- MnSnSe3 (P2_1/m): r2SCAN+rVV10 single-layer work function Φ 5.69 eV, monolayer thickness between outermost atomic centers 6.44 Å, interlayer spacing in the crystal 9.36 Å, nearest atom-pair distance across the interlayer gap 3.73 Å
- CsCrP2TeS6 (C2): r2SCAN+rVV10 shifted to the HSE06 gap refractive index extrapolated to infinite wavelength 2.31, clamped-ion dielectric permittivity ε(∞) 5.35, index of refraction n for 589 nm light 2.47, zero-frequency electronic birefringence Δn(0) 0.297, optical anisotropy Δn (589 nm) 0.411, photon energy hν at the 1 per micron onset of direct absorption 2.94 eV
- KEu(SO4)2 (P-1): r2SCAN shifted to the HSE06 gap photon energy hν at the 1 per micron onset of direct absorption 2.78 eV, theoretical optical absorption onset relative to Eg 0.04 eV, photon energy hν at the 10 per micron onset of direct absorption 2.87 eV, direct contribution to the absorption coefficient at 589 nm 0.00 per μm, limiting efficiency of a 0.5-micrometre-thick solar cell based on the direct absorption spectrum 7.3 %
- NiTi3S6 (R-3): DFT-r2SCAN mean Ni spin moment together with the spin it induces in its surroundings 0.73 Bohr magnetons
- AgCu8 (I4/mmm): PET-OMAD-S (machine-learned potential) minimum optical phonon frequency ω_min at the Γ point (imaginary modes negative) 60.64 cm⁻¹
- CoRuTe4 (P2_1/c): DFT-r2SCAN size of the spin moment per cobalt atom with spin-orbit interaction included 1.20 Bohr magnetons, net spin magnetic moment including spin–orbit interaction 0.99 μB per formula unit
- CdBrCl (R3m): r2SCAN+rVV10 hole effective mass mh* in the (001) plane 2.0 m0, hole mass parallel to the c-axis 10 m0
- AgPtSe2 (P-3): r2SCAN+rVV10 theoretical bandgap 0.00 eV
- orthorhombic perovskite SrPbO3: DFT-r2SCAN mean atomic volume 14.8 A^3/atom; vs measured: volume 14.54 Å³/atom (diffraction)
- VCrZn4 (F-43m): DFT-r2SCAN nearest-neighbour Zn–Zn distance 2.47 Å, minimum chromium–zinc bond distance d_min 2.89 Å, minimum vanadium–zinc bond distance d_min 2.89 Å
- ferroelectric LiNbO3 (R3c): DFT-r2SCAN εs 34.2; vs measured: static permittivity 28 (single crystal, along polar axis)
- orthorhombic CsS(011)/tetragonal GeO2(110) interface: r2SCAN+rVV10 work of separation 0.39 J/m2, shortest interatomic distance across the interface 2.91 Å, interface dipole potential step ΔV -2.88 eV
- C16H10ZnN4S4 (C2): r2SCAN+D3(BJ)-ATM directionally averaged hole effective mass (harmonic mean) 4.209 m0
- thortveitite-type Sc2Si2O7: DFT-r2SCAN bulk modulus K 173 GPa
- Fr2NaEuBr6 (Fm-3m): r2SCAN+rVV10 energy separation to the next valence band of the same spin 0.00 eV
- Sc4GaSnO (Cmcm): DFT-r2SCAN Ga magnetic moment -0.03 Bohr magnetons, Sn magnetic moment -0.03 Bohr magnetons
- K2NaCrH6 (Fm-3m), (110) surface, 8.5 Å film: PBEsol+DMFT largest persistent d-electron local moment in the paramagnet 3.326 Bohr magnetons, max. instantaneous d moment 3.501 Bohr magnetons
- YCuO3 (R-3c), -0.8% biaxial strain in the (0001) plane: DFT-PBEsol theoretical bandgap 0.00 eV
- double perovskite Sr2ScTaO6 (P2_1/c), fluorine dopant on an oxygen site, site 4e at 0.2 0.01 0.26, in the growth that favours it most: r2SCAN with HSE06 band edges (remark: further charges may be stable) charge-state +1 formation energy (EF at the VB maximum) -3.41 eV, charge-state 0 formation energy (EF at the VB maximum) 1.40 eV
- CsGa2H3P2O10 (P21/c): DFT-HSE06 theoretical bandgap 6.54 eV
- stannite Cu2CdGeTe4: r2SCAN+rVV10 formation energy from the elements -0.20 eV/atom
- Ti2RuNiSb2 (I-42d): PBEsol+DMFT largest persistent d-electron local moment in the paramagnet 0.033 Bohr magnetons, max. instantaneous d moment 1.598 Bohr magnetons
- Sr4Sn4O11 (Pm), positive charge carriers (holes): r2SCAN + SOC (remark: The undoped crystal's own electrons and holes change the coefficient by 10 μV/K or more up to 10¹⁹ per cm³ at 600 K and up to 10²⁰ at 900 K, and the second set's often at heavier doping and lower temperature too. Those values, of which some even have their sign reversed, hang on the gap, and on giving electrons and holes the same relaxation time. r2SCAN usually makes a gap too narrow. HSE06 gives these bands a gap of 0.64 eV) 300 K Seebeck coefficient when doped to 1e+18 carriers per cubic centimeter 526 uV/K, 300 K Seebeck coefficient when doped to 1e+19 carriers per cubic centimeter 339 uV/K, 300 K Seebeck coefficient when doped to 1e+20 carriers per cubic centimeter 160 uV/K, 300 K Seebeck coefficient when doped to 1e+21 carriers per cubic centimeter 34 uV/K
- Y2Ru2Al (C2/c): DFT-r2SCAN stiffness coefficient c46 7.0 GPa
- monolayer PbI2 in contact with Re(10-10): r2SCAN+rVV10 unrelaxed work of separation W_sep 0.645 J/m2, interface distance d 2.678 Å, work function Φ of the contact 4.873 eV, sheet-induced vacuum level shift -0.939 eV
- double perovskite Ca2FeSbO6: r2SCAN+U and HSE06 εs 19.1
- Ba6Au5Bi (Immm): DFT-r2SCAN minimum barium–gold bond distance d_min 3.45 Å, minimum barium–bismuth bond distance d_min 3.55 Å
- Au2GeTe3 (Imm2): DFT-HSE06 theoretical bandgap 0.00 eV
- Ta5Nb4Rh (P4/mmm): DFT-r2SCAN interband contribution to ε2 at 0.5 eV 109, interband contribution to ε2 at 0.75 eV 57, interband contribution to ε2 at 1 eV 42, interband contribution to ε2 at 1.25 eV 39, interband contribution to ε2 at 1.5 eV 26, interband contribution to ε2 at 2 eV 17
- BaCa3S4 (Cmmm): DFT-PBEsol transverse sound velocity vt of the polycrystalline aggregate 3.307 km/s, Debye characteristic temperature from elastic data 373.9 K
- Ce2ThO6 (I4/mmm): DFT-HSE06 theoretical bandgap 3.47 eV
- In3GaTe4 (I-42m): r2SCAN+rVV10 total magnetic moment per atom 0.00 Bohr magnetons per atom